Compound & Space group & System & Method & Volume [Å³ per atom] & expt. \\
\hline
Zn3Cd4MgSe8 & P3m1 & - & PBEsol & 25.7 & - \\
Rh3Ga2Al & P4/mmm & - & r2SCAN & 13.4 & - \\
Cu2Te2Se5 & C2/m & - & r2SCAN+rVV10 & 25.3 & - \\
Sn6Ag4AuCo & P-3m1 & - & r2SCAN & 21.9 & - \\
C2H8FN4O4P & Cc & - & HSE06+D3 & 9.2 & volume 9.40 Å³/atom (120 K, diffraction) \\
Zr3Pb2N2 & R-3m & - & r2SCAN & 19.0 & - \\
C4H14Na2O9S4 & Pc & - & r2SCAN+rVV10 & 10.2 & volume 10.60 Å³/atom (150 K, diffraction) \\
SnGa2MgO6 & P-3m1 & - & PET-OMat-S+D3(BJ) (machine-learned potential) & 12.0 & - \\
SnIn3Ag8 & R3m & - & PET-MAD-S 1.6 (machine-learned potential) & 20.2 & - \\
InCd2AuSe4 & Cm & - & r2SCAN & 28.3 & - \\
Fr3H2Br & P-3m1 & - & r2SCAN+rVV10 & 38.2 & - \\
CuLa2Se & Cmcm & - & r2SCAN+rVV10 & 27.0 & - \\
AuRh3 & P-6m2 & - & PBEsol & 14.5 & - \\
Ga4NSb3 & Pmm2 & - & LDA & 22.7 & - \\
Cu3RuMnAs & P2_1/m & - & r2SCAN & 13.7 & - \\
Ru0.267Al0.733As & F-43m & chemically disordered alloy & r2SCAN & 22.3 & - \\
NpAgCl6 & R-3 & - & r2SCAN+rVV10 & 26.2 & - \\
Sc7Ge2Te2 & Imm2 & - & r2SCAN & 22.4 & - \\
InCa2SbAs & P2_1/m & - & r2SCAN+rVV10 & 27.2 & - \\
Ti2CeSr2O7 & I4/mmm & - & r2SCAN+U & 13.1 & - \\
Be3SiB2 & Pnma & - & r2SCAN & 8.6 & - \\
1T-titanium(IV) telluride & P-3m1 & - & r2SCAN+D4 & 27.7 & volume 26.76 Å³/atom (diffraction) \\
AgIn2P & Cmcm & - & MS-PBEl & 22.5 & - \\
La4Sr & I4/mmm & - & r2SCAN & 41.9 & - \\